SrMg2TeO6 in No. 12 | hybrid DFT (HSE06) | calculated energy gap 4.97 eV
Sc4Li4Te7Se in No. 160 | hybrid DFT (HSE06) | calculated energy gap 1.06 eV
TaRu3 in No. 25 | DFT (r2SCAN) | calculated energy gap 0.00 eV
Eu3Zr(PO4)4 in No. 8 | hybrid DFT (HSE06) | calculated energy gap 0.14 eV
ordered Sn0.5Ge0.5Te in No. 166 | r2SCAN+rVV10 | calculated energy gap 0.00 eV
Ta3SnO8 in No. 3, on the lattice of V3SnO8 | DFT (r2SCAN) | calculated energy gap 0.00 eV
LaCo2SbAs in No. 42 | DFT (r2SCAN) | calculated energy gap 0.00 eV
Y3Mg3Au2Ga in No. 189 | DFT (r2SCAN) | calculated energy gap 0.00 eV
Cd2SnGeP4 in No. 82, +3.6% biaxial strain in the (100) plane | hybrid DFT (HSE06) | calculated energy gap 1.04 eV
Ta2WTe4Se2 in No. 156 | hybrid DFT (HSE06) | calculated energy gap 0.00 eV
C10H18N8S2 in No. 15 | hybrid DFT (HSE06) | calculated energy gap 4.95 eV
Cu2NiSn3S8 in R-3m | hybrid DFT (HSE06) | calculated energy gap 1.34 eV
Pt2NiZn in Cmmm | hybrid DFT (HSE06) | calculated energy gap 0.00 eV
ordered Ge0.5Si2.5C in No. 25, +2.4% uniaxial strain along [100] | HISS (remark: doubtful) | calculated energy gap 0.56 eV
Tm2S3 in No. 62 | DFT (r2SCAN) (remark: 4f levels left out) | calculated energy gap 0.96 eV; vs lab value: Tm2S3 (cubic): band gap 2.43 eV
ordered GeS0.5Se1.5 in No. 8, -3.6% biaxial strain in the (001) plane, other dimensions held | MVS | calculated energy gap 1.64 eV
KCr3S3 in No. 176 | hybrid DFT (HSE06) | calculated energy gap 1.87 eV
GaTaO4 in No. 30 | evGW0@r2SCAN | calculated energy gap 5.50 eV; vs lab value: GaTaO4 (P2/c): band gap 4.61 eV (powder, diffuse reflectance)
Ag2PdF6 in No. 162 | hybrid DFT (HSE06) | calculated energy gap 2.27 eV
KLiNb2O6 in No. 160 | AM05 | calculated energy gap 2.54 eV
C12H16FeN2O8 in No. 12 | hybrid DFT (HSE06) | calculated energy gap 2.35 eV
Cs2LiYbI6 in No. 225 | hybrid DFT (HSE06) | calculated energy gap 1.23 eV
Hg5ZnSe5Te in No. 25 | PBEsol+D3 | calculated energy gap 0.00 eV
Mg2Rh6C in No. 225 | hybrid DFT (HSE06) | calculated energy gap 0.00 eV